antifluorite Mg2Sn: calculated and measured properties

Band gap. Calculations give 0.77 eV with PBE0, 0.00 eV with DFT-PBE, 0.30 eV with HSE06+D3, 0.00 eV with r2SCAN0, 0.20 eV with DFT-HSE06, 0.00 eV with r2SCAN, corrected for spin-orbit coupling, 0.00 eV with PBE+D3(BJ), 0.48 eV with GW (G0W0@HSE06), 0.00 eV with DFT (LDA), 0.08 eV with OFR2, 0.00 eV with PBEsol+D3(BJ), 0.24 eV with GW (G0W0@PBE), 0.00 eV with DFT-PBEsol and 0.00 eV with LDA+SOC. Measurements give 0.33 eV (antifluorite, 0 K) and 0.35 eV (an indirect gap, extrapolated to 0 K).

Debye temperature. Calculations give 321.2 K with DFT (LDA), 340.6 K with PET-MAD-S 1.6+D3(BJ) (machine-learned potential), 320.4 K with optB88-vdW, 352.2 K with r2SCAN+D3(BJ), 123.6 K with CHGNet 0.3.0 (machine-learned potential), 314.4 K with WC, 315.8 K with DFT-PBEsol, 300.2 K with DFT-PBE, 277.1 K with PET-OMAD-S (machine-learned potential), 303.8 K with MS2, 277.9 K with MACE-MPA-0 (machine-learned potential), 304.8 K with AM05, 353.3 K with DFT-r2SCAN and 232 K with SevenNet-0 (machine-learned potential). Measurements give 340 K (from elastic constants, from measured elastic constants) and 240 K (300 K).

Static dielectric constant. Calculations give 22.1 with DFT-r2SCAN, 23.5 with DFT-HSE06, 21.7 with r2SCAN+rVV10, 21.2 with r2SCAN+D3, 22.8 with HSEsol, 21.6 with r2SCAN+D4 and 20.9 with HSE06+D3. Measurements give 23.75.

Shear modulus. Calculations give 27.4 GPa with revPBE, 33.92 GPa with PET-MAD-S 1.6+D3(BJ) (machine-learned potential), 26.9 GPa with BLYP, 30.81 GPa with DFT (LDA), 34.9 GPa with PBE0, 15.05 GPa with SevenNet-0 (machine-learned potential), 28.85 GPa with DFT-PBEsol, 34.5 GPa with DFT-HSE06, 27.1 GPa with RPBE, 25.5 GPa with rVV10, 28.55 GPa with WC, 26.01 GPa with DFT-PBE, 18.48 GPa with PET-OMat-S (machine-learned potential) and 36.38 GPa with DFT-r2SCAN. Measurements give 34.2 GPa (single crystal, isotropic average of measured single-crystal elastic constants).

Lattice constant a. Calculations give 6.716 Å with r2SCAN+D3, 6.663 Å with DFT (LDA), 6.883 Å with BLYP, 6.72 Å with HSEsol, 6.81 Å with DFT-PBE, 6.761 Å with MS2, 6.742 Å with DFT-PBEsol, 6.761 Å with PBE0, 6.737 Å with r2SCAN+D4, 6.756 Å with AM05, 6.885 Å with RPBE, 6.761 Å with DFT-HSE06, 6.75 Å with DFT-r2SCAN and 6.712 Å with PBE+D3. Measurements give 6.76 Å (cF12), 6.765 Å (300 K), 6.8 Å (β, fcc) and 6.763 Å (fluorite type).

Formation energy. Calculations give -0.253 eV/atom with PBE0, -0.238 eV/atom with DFT (LDA), -0.218 eV/atom with DFT-PBEsol, -0.18 eV/atom with revPBE, -0.191 eV/atom with DFT-PBE, -0.263 eV/atom with r2SCAN+D3, -0.195 eV/atom with PBE+D3(BJ), -0.167 eV/atom with AM05, -0.214 eV/atom with vdW-DF-cx, -0.26 eV/atom with DFT-r2SCAN, -0.283 eV/atom with r2SCAN+D4, -0.244 eV/atom with DFT-HSE06, -0.234 eV/atom with WC and -0.278 eV/atom with r2SCANh. In the lab it is -78.4 kJ/mol, or -0.271 eV/atom (formation enthalpy), -75 kJ/mol, or -0.26 eV/atom (formation enthalpy, experimental value quoted from earlier work) and -80.4 kJ/mol, or -0.278 eV/atom (formation enthalpy, 298 K, derived from thermodynamic data).

Grüneisen parameter at 300 K. Calculations give 1.438 with PET-OMAD-S (machine-learned potential), 1.383 with DFT-PBEsol and 1.39 with DFT-r2SCAN. Measurements give 1.27 (high-temperature value, thermal expansion).

Melting point. Calculations give 1138 K with DFT-r2SCAN. Measurements give 778 °C, or 1051 K (cubic), 795 °C, or 1068 K and 770.5 °C, or 1043.7 K (CaF2 type).

Heat capacity at 300 K. Calculations give 72.57 J/(K mol Mg2Sn) with PET-OMAD-S (machine-learned potential), 72.33 J/(K mol Mg2Sn) with DFT-PBEsol and 72 J/(K mol Mg2Sn) with DFT-r2SCAN. Measurements give 72.5 J/(mol K) (heat capacity, 300 K).

Highest zone-center phonon (calculated without LO-TO splitting). Calculations give 208.2 cm⁻¹ with LAK, 212.7 cm⁻¹ with vdW-DF2, 224.3 cm⁻¹ with DFT-r2SCAN, 202.2 cm⁻¹ with PW91, 221.2 cm⁻¹ with DFT (LDA), 249.5 cm⁻¹ with vdW-DF-C09, 220.7 cm⁻¹ with PET-MAD-S 1.6 (machine-learned potential), 216.7 cm⁻¹ with DFT-PBEsol, 219 cm⁻¹ with PBE+D3(BJ), 231.4 cm⁻¹ with vdW-DF-cx, 213.9 cm⁻¹ with MS2, 208.8 cm⁻¹ with DFT-PBE, 166.6 cm⁻¹ with CHGNet 0.3.0 (machine-learned potential) and 224.4 cm⁻¹ with optB88-vdW. Experiment gives 221 cm⁻¹ (antifluorite, ceramic, 300 K, Raman spectroscopy).